With DFT (LDA), we obtain for stannite Cu2MnSnS4 in I-42m a density of states within about 0.2 eV of the Fermi energy of 0.180 states/eV per atom, a spin polarisation in the vicinity of the Fermi level of 27.98 % and a maximum local spin moment of 4.167 μB. Experiment gives it an ordered moment of 4.28 μB (single crystal, for Mn, 2 K, single-crystal neutron diffraction).

With DFT-r2SCAN, we obtain for Mn₄CuAgGa₂ in Pm (in the unit cell of V₄CuAgGa₂) a density of states within about 0.2 eV of the Fermi energy of 0.495 states/eV per atom, a spin polarisation in the vicinity of the Fermi level of -31.04 % and a maximum local spin moment of 3.723 μB.

Calculations on Sc₄Pd₂Ag in R3̄m with MGGAC yield a density of states within about 0.2 eV of the Fermi energy of 0.762 states/eV per atom.

Calculations on TiBi₂AlO₆ in R3 with DFT-PBEsol yield a density of states within about 0.2 eV of the Fermi energy of 0.350 states/eV per atom.

Calculations on cubic perovskite strontium ferrate(IV) in Pm3̄m (under biaxial strain of +2% in the (001) plane) with DFT-HSE06 yield a density of states within about 0.2 eV of the Fermi energy of 0.069 states/eV per atom, a spin polarisation in the vicinity of the Fermi level of 100 % and a maximum local spin moment of 3.710 μB. Experimentally, unstrained SrFeO3 (cubic perovskite, Pm-3m) has an ordered moment of 2.7 μB (for Fe, spiral order, near-stoichiometric oxygen).

Calculations on Sc₂TiPtN in P4/mmm with DFT-r2SCAN yield a density of states within about 0.2 eV of the Fermi energy of 0.769 states/eV per atom.

With SCAN, we obtain for HfRh₂Cu in P4/mmm a density of states within about 0.2 eV of the Fermi energy of 0.871 states/eV per atom and an average v_F of 2.877 10⁵ m/s.

With DFT-r2SCAN, we obtain for SnAgSb in P4/nmm a density of states within about 0.2 eV of the Fermi energy of 0.313 states/eV per atom.

With LDA (VWN), we obtain for Ba₂Au₂Sn in Immm (under biaxial strain of +3% in the (100) plane) a density of states within about 0.2 eV of the Fermi energy of 0.409 states/eV per atom.

With DFT (LDA), we obtain for a (100)-oriented ScSnTe surface in P4/nmm (film thickness 10.1 Å) a density of states within about 0.2 eV of the Fermi energy of 0.593 states/eV per atom.

With LAK, we obtain for BaMg₂LaFe in P4/mmm (ε_biax = +2% in the (001) plane, all other strains zero) a density of states within about 0.2 eV of the Fermi energy of 0.821 states/eV per atom.

With DFT-r2SCAN, we obtain for YNiPb₂ in Cmcm a density of states within about 0.2 eV of the Fermi energy of 0.462 states/eV per atom.

With DFT-PBEsol, we obtain for ScAlIn in F-43m a density of states within about 0.2 eV of the Fermi energy of 0.669 states/eV per atom, an average v_F of 4.234 10⁵ m/s, a VRH shear modulus G of 36.93 GPa, a polycrystalline Young's modulus (Hill) of 93.24 GPa, an elastic tensor component C11 of 109.9 GPa and an elastic tensor component C12 of 43.12 GPa.

Calculations on Ta₅Pt in Cmmm with DFT-r2SCAN yield a density of states within about 0.2 eV of the Fermi energy of 0.746 states/eV per atom, a ħω_p (directional average) of 5.111 eV and a (ρλ)_avg over directions of 9.787 10⁻¹⁶ Ω m².

With WC, we obtain for Au₄CuZnGa₂ in P4/mmm a density of states within about 0.2 eV of the Fermi energy of 0.311 states/eV per atom.

Calculations on Co₃IrGe₄ in C2/m with DFT-PBEsol yield a density of states within about 0.2 eV of the Fermi energy of 0.568 states/eV per atom, a VRH shear modulus G of 78.68 GPa, a polycrystalline Young's modulus (Hill) of 203.0 GPa, a Voigt-Reuss-Hill Poisson ratio ν_VRH of 0.290, a polycrystalline longitudinal sound velocity of 5.140 km s⁻¹ and an isotropic aggregate V_S of 2.795 km s⁻¹.

With WC, we obtain for NiInCu2 in I-4m2 (on the lattice of NiAgCu2) a density of states within about 0.2 eV of the Fermi energy of 0.425 states/eV per atom, an average v_F of 7.094 10⁵ m/s and a maximum local spin moment of 0.000 μB.

Calculations on HfFe₂ in Fd3̄m (moments aligned in the same direction) with DFT-r2SCAN yield a density of states within about 0.2 eV of the Fermi energy of 0.483 states/eV per atom, a spin polarisation in the vicinity of the Fermi level of -2.21 % and a maximum local spin moment of 2.468 μB.

With DFT-HSE06, we obtain for Hf₄TlGaN₂ in P6̄m2 a density of states within about 0.2 eV of the Fermi energy of 0.239 states/eV per atom.

Calculations on AgV₄GaC₂ in P6̄m2 with r2SCAN+SOC yield a density of states within about 0.2 eV of the Fermi energy of 0.526 states/eV per atom.

Calculations on MoRh₃Co₂ in P6̄m2 with PBEsol+SOC yield a density of states within about 0.2 eV of the Fermi energy of 0.945 states/eV per atom, a maximum local spin moment of 1.798 μB and a maximum absolute m_orb over all atomic sites of 0.102 μB.

With DFT-PBEsol, we obtain for Ba2N2F in C2/c (+2% biaxial strain in the (001) plane) a density of states within about 0.2 eV of the Fermi energy of 0.403 states/eV per atom, an energy relative to the unstrained structure of 2.811 meV atom⁻¹ and a mean in-plane stress σ_∥ (positive = tensile) of 0.909 GPa.

Calculations on TiW₂Al₆ in C222 with OFR2 yield a density of states within about 0.2 eV of the Fermi energy of 0.764 states/eV per atom.

With DFT-PBEsol, we obtain for Co₂Pt₃Ni₂ in I4mm (+1.2% [110] uniaxial strain) a density of states within about 0.2 eV of the Fermi energy of 1.156 states/eV per atom, a spin polarisation in the vicinity of the Fermi level of -59.60 %, a maximum local spin moment of 1.935 μB, an energy relative to the unstrained structure of 1.243 meV atom⁻¹ and an axial stress under uniaxial loading (tensile positive) of 2.652 GPa.